Calculated properties

[DFT-PBEsol] Pt (space group Fm-3m): density of electronic states g(E) within roughly 0.2 eV on either side of the Fermi level = 1.784 states/eV per atom, Fermi velocity averaged over the Fermi surface = 4.312 10⁵ m/s, VRH shear modulus G = 67.05 GPa, Hill Young's modulus E_H = 186.7 GPa, single-crystal elastic constant C11 = 358.5 GPa, single-crystal elastic constant C12 = 253.3 GPa; vs measured: shear modulus 61 GPa (polycrystal, 291 K, pure, cast), Young's modulus 170 GPa (fcc), C11 346.7 GPa (cubic, single crystal), C12 250.7 GPa (cubic, single crystal)
[DFT-PBEsol] rock-salt ZrN (space group Fm-3m, cubic), ε_biax = -2.25% in the (001) plane, all other strains zero: density of electronic states g(E) within roughly 0.2 eV on either side of the Fermi level = 0.309 states/eV per atom, Fermi velocity averaged over the Fermi surface = 10.66 10⁵ m/s, unscreened plasma energy averaged over polarisation directions = 9.245 eV, ħω_p,ab = 9.324 eV, ħω_p,c = 9.085 eV, orientationally averaged ρλ figure of merit = 6.364 10⁻¹⁶ Ω m²; vs measured: ZrN (Fm-3m): plasma energy 7.35 eV (film, 295 K, Drude-Lorentz fit to published optical spectra), plasma energy 8.07 eV (at room temperature, by spectroscopic ellipsometry, on an epitaxial film)